Calculated properties

LaYNi₃ [Cmcm] was studied in r²SCAN, where its lanthanum 5d density of states at the Fermi energy per eV per lanthanum atom equals 0.78, its lanthanum 4f density of states at the Fermi energy per eV per lanthanum atom equals 0.061, its yttrium 4d density of states at the Fermi energy per eV per yttrium atom equals 0.58 and its nickel 3d density of states at the Fermi energy per eV per nickel atom equals 0.68.

Within r2SCAN+rVV10, YMnInSe₃ [P2₁/m] is found to have an effective mass of electrons of 1.00 m_e.

The Si_{Ga} defect in Sr₂GaAlSe₅ [Cmc2₁] (at the chemical potential limit most favorable to the defect) was studied in r2SCAN+rVV10 with HSE06 band edges (remark: further charges may be stable), where its ΔHf (EF = E_VBM + Eg/2) equals 0.10 eV.

Within r²SCAN, La2CuSiAs [P63/mmc] is found to have a ΔEf of -1.13 eV per atom.

Within r²SCAN, CrAs₄ [C2/c] is found to have a NN As–As separation of 2.40 Å and a Cr–As nearest-neighbor distance of 2.48 Å.

MgCdO₂ [R-3m] was studied in r²SCAN, where its ΔEf equals -2.06 eV per atom.

Within r2SCAN+rVV10, rhombohedral GeTe(11-20) with a trigonal SiO₂(01-11) overlayer is found to have a shortest distance across the interface of 1.84 Å.

Ca₂MgY₃Te₃Se₃ [Cm] was studied in r2SCAN+SOC (remark: doubtful: it includes the strain energy of another functional's geometry), where its ΔEf equals -1.74 eV per atom.

Within SevenNet-l3i5 (machine-learned potential), barium zincate (BaZnO₂) [R-3m] is found to have a volume per atom of 23.2 A^3/atom. As measured, BaZnO2 (P3121) has a volume of 16.84 Å³/atom (diffraction).

BaMg₄AuZn₂ [R-3m] was studied in r²SCAN, where its unsigned quadrupole coupling constant (QCC) of Zn equals 4.20 MHz and its frequency of the uppermost Zn NQR line equals 1.26 MHz.

A sheet of ZrBrCl [R3m] (3 layers) was studied in r2SCAN+D3(BJ), where its hole effective mass mh* harmonically averaged over directions equals 0.450 m_e.

molybdenum diphosphide (MoP₂) [C2/m] was studied in WC, where its volume per atom equals 14.5 A^3/atom.

Within PET-MAD-S 1.6+D3(BJ) (machine-learned potential), LuGaCl₆ [C2] is found to have a frequency of the lowest Γ-point optical mode (negative values denote imaginary frequencies) of 54.92 cm^-1.

Fe₂RhCu [Cmmm] was studied in r²SCAN, where its ΔEf equals -0.02 eV per atom.

The V_{Sr}⁰ defect in SrAgCrSe₃ [P2₁/m] (supercell size: 24 atoms, reference: pure elements) was studied in MACE-MPA-0 (machine-learned potential), where its ΔEf equals 4.06 eV.

RuAs₃O₉ [P-1] was studied in r²SCAN, where its occupation n_4d per Ru atom equals 6.1, its occupied Ru 4d band centre relative to the VBM equals -2.39 eV, its occupation n_4s per As atom equals 0.6, its occupied As 4s band centre relative to the VBM equals -11.31 eV, its occupation n_4p per As atom equals 1.1 and its occupied As 4p band centre relative to the VBM equals -7.35 eV.